DFT results

Crystal  Symmetry  System  Method  Result  observed
α-WCl₆  -  at 8 GPa  HSE06+D3  relative change in volume ΔV/V0 -29.13 %  -
Fd-3m Co3O4(110) on Fd-3m Ge(110), fit 2  -  -  r²SCAN+rVV10  W_sep 1.72 J m⁻²; minimum atom–atom distance between film and substrate 1.83 Å; interfacial dipole shift -0.121 eV  -
chalcopyrite AgGaSe₂  -  -  HSE06 with spin-orbit coupling  computed band gap 1.3 eV  band gap 1.8 eV (powder, optical band gap)
HfTiMn2Ir2Al2  P-4m2  -  DFT-r2SCAN  bulk modulus B0 164 GPa  -